Calculated properties

Crystal & Space group & System & Theory & Result & observed \\
\hline
D022 titanium trialuminide & - & neutral hydrogen interstitial, 36-atom cell, Al-rich & PET-OMAD-S (machine-learned potential) & defect formation enthalpy ΔHf 0.08 eV & - \\
Mo2CSi & P-6m2 & - & SevenNet-l3i5 (machine-learned potential) & B0 194 GPa & - \\
PbKF3 & R3c & - & r2SCAN+rVV10 & theoretical bandgap energy 4.63 eV & - \\
zirconium nitride fluoride & R-3m & - & rev-vdW-DF2 & energy of exfoliation 13.3 meV Å⁻² & - \\
Y2CaO3Te & P42/mnm & - & DFT (r2SCAN) & ρ_calc 4.89 g/cc; formation energy with respect to competing phases 90 meV per atom; cohesive energy per atom 6.24 eV atom⁻¹ & - \\
elpasolite CeNaCs2Cl6 & - & - & DFT (r2SCAN) & magnetic moment 0.10 Bohr magnetons per atom & - \\
thorium(IV) phosphide & I-43d & - & hybrid DFT (HSE06) & volume per atom 22.9 A^3/atom & volume = 22.72 Å³/atom (diffraction) \\
Cu & Fm-3m & +1% uniaxial strain along [111] & DFT-PBE & in-plane ρλ product 6.760 10⁻¹⁶ Ω m²; (ρλ)_c 6.798 10⁻¹⁶ Ω m²; strain energy per atom 0.673 meV per atom; uniaxial normal stress (compression negative) 1.889 GPa & - \\
lithium cyanamide & I4/mmm & -1% uniaxial strain along [001] & DFT (r2SCAN) & directionally averaged hole effective mass (harmonic mean) 1.122 m₀; strain energy per atom 0.329 meV per atom; uniaxial normal stress (compression negative) -1.047 GPa & - \\
VF3 & Pnma & - & a test of r2SCAN+U+rVV10's magnetic order (no splitting calculated) & average altermagnetic spin splitting (HSE06) 0.000 eV & - \\
calcite LuBO3 & R-3c & - & DFT-PBEsol & theoretical minimum direct energy gap 5.356 eV & - \\
AlMgNi6C2 & P4/mmm & - & DFT-PBE & ρ_calc 6.486 g/cc; mean nearest-neighbour (NN) spacing 2.043 Å; a 3.792 Å; cell parameter along the c axis 7.611 Å; average Mg-site bond length (12 nearest neighbors) 2.756 Å & - \\